First-principles data

## elpasolite Cs2LiYCl6 (Fm-3m)
r2SCAN+rVV10 results
ω_max(Γ) without LO-TO splitting: 290 cm-1
position of the strongest Raman peak between 120 and 400 cm⁻¹: 141 cm-1
dS/dΩ of the strongest Raman line within 120–400 cm⁻¹: 93.0 10⁻⁹ per cm and steradian
total Raman efficiency S_tot in the 120–400 cm⁻¹ window without LO lines: 135.7 10⁻⁹ per cm and steradian
area of the dominant Raman band in the 120–400 cm⁻¹ window normalised to the whole-spectrum area: 68 %

## TaCsO3 (Fd-3m, no. 227)
DFT-r2SCAN results
ω_max(Γ) without LO-TO splitting: 826 cm-1
dS/dΩ of the strongest Raman line within 120–400 cm⁻¹: 78.9 10⁻⁹ per cm and steradian
total Raman efficiency S_tot in the 120–400 cm⁻¹ window without LO lines: 154.5 10⁻⁹ per cm and steradian
area of the dominant Raman band in the 120–400 cm⁻¹ window normalised to the whole-spectrum area: 29 %

## SrAg2As2 (I4/mmm)
r2SCAN+rVV10 results
ω_max(Γ) without LO-TO splitting: 199 cm-1
min. optical phonon freq.: 18 cm-1
ν(Sr) for oscillation in unison with its own images: 95 cm-1

## RhNaKH5 (Pmmm, no. 47)
DFT-r2SCAN results
ω_max(Γ) without LO-TO splitting: 1893 cm-1

## Re2Sb4O13 (P-1, no. 2)
r2SCAN+rVV10 results
ω_max(Γ) without LO-TO splitting: 1002 cm-1
dS/dΩ of the strongest Raman line within 700–1400 cm⁻¹: 594.5 10⁻⁹ per cm and steradian
total Raman efficiency S_tot in the 700–1400 cm⁻¹ window without LO lines: 847.2 10⁻⁹ per cm and steradian
area of the dominant Raman band in the 700–1400 cm⁻¹ window normalised to the whole-spectrum area: 23 %

## MgMoO4·H2O (P-1)
DFT-r2SCAN results
ω_max(Γ) without LO-TO splitting: 3652 cm-1
position of the strongest Raman peak between 700 and 1400 cm⁻¹: 973 cm-1
dS/dΩ of the strongest Raman line within 700–1400 cm⁻¹: 116.8 10⁻⁹ per cm and steradian
total Raman efficiency S_tot in the 700–1400 cm⁻¹ window without LO lines: 195.4 10⁻⁹ per cm and steradian
area of the dominant Raman band in the 700–1400 cm⁻¹ window normalised to the whole-spectrum area: 22 %

## Ca3Sc5Al4 (P4/mmm)
DFT-r2SCAN results
ω_max(Γ) without LO-TO splitting: 289 cm-1
min. optical phonon freq.: 52 cm-1
ν(Ca) for oscillation in unison with its own images: 94 cm-1

## Cs2PtC2 (P-3m1)
r2SCAN+rVV10 results
ω_max(Γ) without LO-TO splitting: 1850 cm-1
frequency ω of the phonon with the highest infrared intensity: 555 cm-1
fraction of the total IR intensity in the strongest line: 36 %
integrated molar absorption coefficient of the strongest IR line: 146 km/mol per formula unit
ΣI_IR/V (all modes): 2.84 km/mol per Å³
experiment: highest zone-centre phonon = 1835 cm⁻¹ (powder, Raman)

## Li8Pb3 (R-3m)
DFT-r2SCAN results
ω_max(Γ) without LO-TO splitting: 335 cm-1
min. optical phonon freq.: 42 cm-1
rms vibrational wavenumber: 237 cm-1

## YNiPt4 (P-6m2)
DFT-r2SCAN results
ω_max(Γ) without LO-TO splitting: 249 cm-1
min. optical phonon freq.: 14 cm-1
ν(Y) for oscillation in unison with its own images: 81 cm-1

## YHf2H6 (I4/mmm)
DFT-r2SCAN results
ω_max(Γ) without LO-TO splitting: 1320 cm-1
min. optical phonon freq.: 90 cm-1
ν(H) for oscillation in unison with its own images: 1172 cm-1

## KBrF4 (I4/mcm, no. 140)
r2SCAN+rVV10 results
ω_max(Γ) without LO-TO splitting: 518 cm-1
position of the strongest Raman peak between 120 and 400 cm⁻¹: 130 cm-1
dS/dΩ of the strongest Raman line within 120–400 cm⁻¹: 75.1 10⁻⁹ per cm and steradian
total Raman efficiency S_tot in the 120–400 cm⁻¹ window without LO lines: 199.3 10⁻⁹ per cm and steradian
area of the dominant Raman band in the 120–400 cm⁻¹ window normalised to the whole-spectrum area: 16 %
experiment: highest zone-centre phonon = 530 cm⁻¹ (Raman spectroscopy)